DFT results

Task: estimate the a learned potential, on a structure that the potential relaxed and DFT didn't result for CaCuCl (P-3m1).
Answer: volume by a learned potential, on a structure that it relaxed and DFT didn't 23.95 Å³ per atom, formation energy by a learned potential, on a structure that it relaxed and DFT didn't -1.282 eV per atom and energy above rivals by a learned potential, on a structure that it relaxed and DFT didn't 150 meV per atom

Task: estimate the r2SCAN result for UNpO6 (Fmmm) (remark: the magnetic order is undecided).
Answer: magnetic moment 0.12 μB/atom

Task: estimate the r2SCAN result for CrRe3B2 (Pmc2_1).
Answer: density 15.94 g/cm³, energy above competing phases 36 meV/atom, cohesive energy 6.67 eV/atom and states at Fermi level 0.53 per eV per atom

Task: estimate the r2SCAN result for TcRhSi2 (P2_1).
Answer: magnetic moment 0.00 μB/atom

Task: estimate the RPBE result for Sn2GeSi (P-4m2).
Answer: volume 29.7 Å³/atom

Q: What does r2SCAN give for HoScNb2C4 (Imma)?
A: The density is 7.40 g/cm³ and the states at Fermi level is 0.14 per eV per atom.

Task: estimate the PBE result for the (010) face of double perovskite LiLa2RuO6 (8.7 Å film) (remark: not the ground state).
Answer: surface ionization energy 4.90 eV

Task: estimate the HSE06 result for MgHgS2 (P-4m2) (+2% biaxial strain in the (001) plane, other dimensions held).
Answer: calculated band gap 1.99 eV

Q: What does HSE06 give for Sc2SeS2 (Immm)?
A: The calculated band gap is 2.06 eV.

Task: estimate the r²SCAN+rVV10 result for BaPb2(PF6)F5 (Cmmm).
Answer: density 6.16 g/cm³, energy above competing phases -2 meV/atom and cohesive energy 4.52 eV/atom

Task: estimate the HSE06 result for CsKPa2Se6 (P-6m2).
Answer: calculated band gap 1.32 eV

Task: estimate the r2SCAN result for the (110) surface of Rh3In7 (Im-3m).
Answer: surface energy 0.90 J/m2

Q: What does PBEsol give for TiHfCP (P3m1)?
A: The lowest optical phonon at the zone centre (negative if imaginary) is 184.3 cm⁻¹.

Q: What does r²SCAN+rVV10 give for ZrTiNbCu (P4/nmm)?
A: The formation energy is -0.06 eV/atom.

Task: estimate the r2SCAN result for ZrNi2Al5 (I4/mmm).
Answer: resistivity at 300 K of a square wire 8 nm wide in r2SCAN 26.2 μΩ cm

Task: estimate the r2SCAN result for LaScZn2 (P4/mmm).
Answer: magnetic moment 0.13 μB/atom

Task: estimate the r²SCAN+U result for HgCrSiF6 (P4/m).
Answer: density 4.19 g/cm³ and energy above competing phases 89 meV/atom

Task: estimate the PBE result for InBr (Pnma).
Answer: calculated band gap 1.48 eV
Measurements on InBr (Cmcm) find a band gap of 2.13 eV (single crystal, 2 K, wavelength-modulated absorption).

Task: estimate the r2SCAN result for HfCu2P2 (P-3m1).
Answer: share of sunlight that a flat surface absorbs 53 %, plasmonic quality −ε1/ε2 at 633 nm 0.00, reflectance at 633 nm 42 % and share of daylight that a film 10 nm thick passes 29 %

Q: What does r2SCAN give for Li2Co3FeO8 (R-3m) (remark: the magnetic order is undecided)?
A: The magnetic moment is 0.21 μB/atom.

Q: What does r²SCAN+rVV10 give for NaPbIO6 (P4_2nm)?
A: The density is 6.64 g/cm³, the energy above competing phases is 74 meV/atom and the cohesive energy is 3.38 eV/atom.

Task: estimate the r2SCAN result for BeB2 (P6_3mc).
Answer: density 2.22 g/cm³, cohesive energy 5.44 eV/atom and states at Fermi level 0.08 per eV per atom
Experimentally, BeB2 (phase not stated) has a density of 2.42 g/cm³ (pycnometry).

Q: What does the Bethe-Salpeter equation (on r²SCAN's bands) give for KZn2(BO3)Cl2 (R32)?
A: The total oscillator strength of the first bright exciton is 2.51 per nm³, the height of the lowest singlet exciton above the lowest triplet is 192.9 meV, the best-polarised oscillator strength of the first bright exciton is 3.8 per nm³, the binding energy of the lowest singlet exciton by the Bethe-Salpeter equation is 1.147 eV, the height of the first bright exciton above the lowest singlet is 0.000 meV and the separation of the lowest singlet from the first that isn't dark is 0.000 meV.

Q: What does WC give for the (100) face of SiGe (Ama2) (9.8 Å film, hydrogen-capped)?
A: The surface ionization energy is 4.37 eV.

Q: What does PBE give for LaLuTa2O8 (C2) (1 + 1 superlattice)?
A: The formation energy is -3.26 eV/atom.

Q: What does PBE give for Ti2Si (Pnma)?
A: The density is 4.32 g/cm³, the energy above competing phases is 63 meV/atom, the cohesive energy is 5.66 eV/atom and the states at Fermi level is 1.26 per eV per atom.

Q: What does r²SCAN+D4 give for LiTeF5 (P4/n)?
A: The density is 4.02 g/cm³ and the energy above competing phases is -17 meV/atom.

Q: What does PBEsol give for wurtzite ZnS (P63mc) (-3% uniaxial strain along [0001])?
A: The lowest optical phonon at the zone centre (negative if imaginary) is 63.93 cm⁻¹, the mean lattice thermal conductivity at 300 K is 39.95 W/(m K), the lattice thermal conductivity across the c axis at 300 K is 40.80 W/(m K), the lattice thermal conductivity along the c axis at 300 K is 38.23 W/(m K) and the mean lattice thermal conductivity at 300 K with a single isotope of each element is 45.81 W/(m K).
In the lab, ZnS (cubic, F-43m) shows a thermal conductivity of 27 W/(m K) (single crystal, undoped). In the lab, unstrained ZnS (F-43m) shows a thermal conductivity of 27 W/(m K) (300 K). In the lab, unstrained ZnS (wurtzite, P63mc) shows a thermal conductivity of 27 W/(m K) (in the basal plane).

Task: estimate the PBEsol result for BN (F-43m) (-4.5% biaxial strain in the (001) plane).
Answer: lowest optical phonon at the zone centre (negative if imaginary) 1117 cm⁻¹

Task: estimate the r2SCAN result for RhPd (P-3m1).
Answer: volume 14.7 Å³/atom

Task: estimate the r2SCAN result for V3Co (Pm-3n).
Answer: density 7.131 g/cm³, mean distance to the nearest neighbour 2.378 Å, lattice constant a 4.620 Å and mean distance from the Co site to its 12 nearest neighbours 2.583 Å
When it is measured, a = 4.681 Å (A15).

Q: What does r²SCAN+rVV10 with independent particles and HSE06's gap, where absorption reaches 1 per μm give for KI2Cl (P2/m) (gap: HSE06, wavelength: 589, thickness: 500)?
A: The photon energy at which absorption reaches 1 per μm is 2.68 eV.